Simulation summary

At the GW (G0W0@r2SCAN) level, Ruddlesden–Popper Sr3Ti2O7 in I4/mmm shows a calculated bandgap energy of 3.84 eV. As measured, it has a band gap of 3.44 eV (powder, 295 K, diffuse reflectance).
According to r2SCANh, Mg2GeSe4 in Pnma has a calculated bandgap energy of 2.49 eV. Experimentally, it has a band gap of 2.02 eV (orthorhombic, single crystal).
According to hybrid DFT (HSE06), monoclinic ClCsKO<sub>2</sub> in Cm has a calculated bandgap energy of 0.00 eV.
At the HISS level, tetragonal AgAuIn<sub>4</sub> in P4/mmm shows a calculated bandgap energy of 0.00 eV.
According to hybrid DFT (HSE06), SnHgSe2 in P63mc has a calculated bandgap energy of 0.64 eV.
At the hybrid DFT (HSE06) level, chalcopyrite BCuS<sub>2</sub> (+3% uniaxial deformation along [001]) shows a calculated bandgap energy of 3.02 eV. Experimentally, BCuS2 (I-42d) has an optical gap of 3.61 eV (at an unstated temperature, by diffuse reflectance, on a powder).
According to HISS+SOC, Cd₃SSeTe in No. 8 has a calculated bandgap energy of 1.61 eV.
According to hybrid DFT (HSE06), Cu2BeSnSe4 in I-4 has a calculated bandgap energy of 1.20 eV.
According to WC, ferroelectric LiNbO3 in R3c has a calculated bandgap energy of 3.63 eV. In experiments on it, the optical gap is 3.81 eV (optical absorption).
According to hybrid DFT (HSE06), trigonal Mg<sub>4</sub>O<sub>9</sub>Sb<sub>2</sub> in P-3c1 has a calculated bandgap energy of 4.93 eV.
According to MGGAC, hexagonal Mg<sub>5</sub>O<sub>6</sub>Zn in P-6m2 (pressurized to 2 GPa) has a calculated bandgap energy of 3.55 eV.
According to hybrid DFT (HSE06), trigonal Br<sub>6</sub>CdCsSc in P312 (at the lattice parameters of CsScCdCl<sub>6</sub>) has a calculated bandgap energy of 4.39 eV.
According to hybrid DFT (HSE06), rhombohedral BrCaTeTl in R3m has a calculated bandgap energy of 2.80 eV.
At the r2SCAN+U+rVV10 level, tetragonal F<sub>7</sub>LiOV<sub>2</sub> in P-4c2 shows a calculated bandgap energy of 0.97 eV.
At the r2SCAN+rVV10 level, monoclinic AgBr<sub>5</sub>PdTl in C2/c shows a calculated bandgap energy of 0.00 eV.
At the hybrid DFT (HSE06) level, triclinic GeSe<sub>3</sub>V in P-1 shows a calculated bandgap energy of 1.81 eV.